First-principles data

[r²SCAN] SiBPN4 (space group R3) (remark: signs depend on the cell's orientation): piezoelectric strain coefficient (d11) = -0.4 pC/N, piezoelectric strain coefficient (d14) = -2.5 pC/N, piezoelectric strain coefficient (d15) = 2.1 pC/N, piezoelectric strain coefficient (d22) = 0.1 pC/N, piezoelectric strain coefficient (d31) = 0.3 pC/N, piezoelectric strain coefficient (d33) = -0.3 pC/N
[r²SCAN] Y7Rh2S2 (space group Imm2): states at the Fermi level = 0.56 per eV per atom
[HSE06] ilmenite-type MgGeO3 (space group R-3), -1.5% biaxial strain in the (10-10) plane: theoretical band gap = 6.16 eV; vs expt.: unstrained MgGeO3 (Pbca): optical gap 5.68 eV (polycrystal, 295 K, diffuse reflectance)
[MACE-MPA-0 (machine-learned potential)] Zr₃Ni (space group Pm-3n, #223): volume = 19.5 Å³ per atom
[r²SCAN] 3R-molybdenum sulfoselenide: rms displacement along one axis (S, 0 K) = 4.5 pm, rms displacement along one axis (S, 300 K) = 7.6 pm, rms displacement along one axis (Se, 0 K) = 3.7 pm, rms displacement along one axis (Se, 300 K) = 7.5 pm, rms displacement along one axis (Mo, 0 K) = 3.2 pm, rms displacement along one axis (Mo, 300 K) = 6.6 pm
[r²SCAN] La3Pd13B2 (space group P6/mmm): colour CIELAB (L*) = 79, colour CIELAB (a*) = -1, colour CIELAB (b*) = 0.00, colour CIELAB (C*) = 1
[r²SCAN] calcium zirconium trioxide (CaZrO₃) (space group R-3, #148): isochoric specific heat at 298 K = 0.547 J/(g K)
[GGA-PBEsol] Pt₂Al (space group I4/mmm, #139), V_Al (q = 0), calculated in a cell of 27 atoms: density of states within about 0.4 eV of the Fermi level = 0.381 states/eV per atom
[r²SCAN] Fe₂CoGaN (space group P4/mmm, #123): electrons per atom (filled shells, Fe 3d) = 6.7, band centre from the Fermi level (filled shells, Fe 3d) = -2.83 eV, electrons per atom (filled shells, Co 3d) = 7.8, band centre from the Fermi level (filled shells, Co 3d) = -2.51 eV, electrons per atom (filled shells, Ga 4s) = 1.3, band centre from the Fermi level (filled shells, Ga 4s) = -8.06 eV
[r²SCAN+U] MgMnF₅ (space group C2/c, #15): volume = 12.1 Å³ per atom
[r²SCAN] KAu₂PO₄ (space group I-42m, #121): volume = 14.5 Å³ per atom
[r²SCAN+rVV10] SiBrCl (space group Cc, #9): electron density of states mass = 2.2 m_e, effective density of conduction states at 300 K = 8.3e+19 per cm³, distance to the next conduction band = 1.09 eV, hole mass = 0.69 m_e, hole density of states mass = 2.4 m_e, effective density of valence states at 300 K = 9.1e+19 per cm³